## Ca$_{2}$IrAl$_{3}$ in No. 194
r2SCAN results
reflectance (450 nm): 54 %
reflectance (550 nm): 49 %
reflectance (633 nm): 53 %
reflectance (650 nm): 52 %

## HfCoAl in No. 189
r2SCAN results
nearest neighbours (Co–Al): 2.43 Å
nearest neighbours (Hf–Co): 2.68 Å

## Ba$_{8}$In$_{8}$O$_{19}$ in No. 8, N at the O position (N$_\text{O}$), site 4b at 0.22 0.11 0.26, in the growth that favours it most
r2SCAN with HSE06 band edges results
formation energy with Fermi level at valence band top (charge 0): 2.67 eV
formation energy with Fermi level at valence band top (charge -1): 4.02 eV

## SrAl$_{2}$S$_{4}$ in No. 70, Mg at the Al position (Mg$_\text{Al}$), site 32h at 0.08 0.3 0.25
r2SCAN with HSE06 band edges results
remark: further charges may be stable
transition level above valence band (+3/+1): 0.10 eV
transition level below conduction band (+3/+1): 4.71 eV
transition level above valence band (0/-1): 1.08 eV
transition level below conduction band (0/-1): 3.73 eV

## Ni$_{14}$PdCu in No. 38
r2SCAN results
mean Bader basin volume (Ni): 10.8 Å³
mean Bader basin volume (Pd): 14.2 Å³
mean Bader basin volume (Cu): 10.5 Å³

## TaNi5Zn2 in I4/mmm
r2SCAN results
states at Fermi level with spin-orbit coupling: 0.32 per eV per atom
cohesive energy with spin-orbit coupling: 4.47 eV/atom

## ZnPo in P63mc
GAM results
lowest optical phonon at the zone centre (negative if imaginary): 37.34 cm⁻¹

## Pt5NiCu4 in P4/mmm, (110) surface, 3.8 Å film
PBEsol results
mean distance to the nearest neighbour: 2.558 Å
distance between the film's outermost nuclei: 1.972 Å
shortest distance between two atoms: 2.495 Å

## Ruddlesden–Popper Sr$_{3}$Ti$_{2}$O$_{7}$ in No. 139
HSE06 results
computed band gap: 3.44 eV
measured: band gap = 3.22 eV (powder, photoelectrochemical photocurrent spectrum)

## GaAl$_{3}$N$_{4}$ in No. 160, +2% biaxial strain in the (0001) plane
CHGNet 0.3.0+D3(BJ) (machine-learned potential) results
energy relative to the unstrained cell: 10.09 meV/atom
mean in-plane stress, positive in tension: 7.133 GPa

## LuMn2Si2 in I4/mmm
r2SCAN results
reflectance (450 nm): 47 %
reflectance (550 nm): 49 %
reflectance (633 nm): 51 %
reflectance (650 nm): 51 %

## Ba$_{2}$Pd$_{2}$Ag in No. 15, on the lattice of Sr2Pd2Ag
PBEsol+SOC results
density of states within about 0.2 eV of the Fermi level: 0.468 states/eV per atom

## stannite Cu$_{2}$CdSiTe$_{4}$, n-type carriers
HSE06 + SOC results
Seebeck coefficient at 900 K (doping 1e+18 per cm³): -544 μV/K
Seebeck coefficient at 900 K (doping 1e+19 per cm³): -350 μV/K
Seebeck coefficient at 900 K (doping 1e+20 per cm³): -170 μV/K
Seebeck coefficient at 900 K (doping 1e+21 per cm³): -64 μV/K

## Mg3WN4 in Pmn21
r2SCAN results
mean Bader charge (Mg): 1.71 e
mean Bader charge (W): 2.48 e
mean Bader charge (N): -1.90 e

## AgMgGaSe$_{3}$ in No. 8
r2SCAN results
density: 4.78 g/cm³
energy above competing phases: 29 meV/atom
cohesive energy: 3.32 eV/atom

## Nb$_{6}$MoW$_{3}$ in No. 38
PET-MAD-S 1.6 (machine-learned potential) results
formation energy: -0.03 eV per atom